crystal	symmetry	measured	theory	result
La3NpS8Tl3	R-3m, no. 166	-	r²SCAN+rVV10 shifted to the HSE06 gap	RI at 589 nm (polarization ⊥ c) 2.58; refractive index along the c axis at 589 nm 2.52
CrMn3S8	R-3m, no. 166	-	r²SCAN+rVV10	exfoliation energy normalised by in-plane area 19.4 meV Å⁻²; exfoliation energy per atom 61 meV atom⁻¹; E_exf (lower-energy stacking) 20.1 meV Å⁻²; monolayer DOS at EF 0.19 per eV per atom; ΔV_vac across the monolayer 0.01 eV
dimagnesium silicide	Fm-3m, no. 225	formation enthalpy -0.23 eV/atom	HSEsol	E_f -0.19 eV atom⁻¹
Ba4SnGe	C2/c	-	DFT-r2SCAN	ρλ along the worst axis 211 ×10⁻¹⁶ Ω m²; current spin polarization 8 %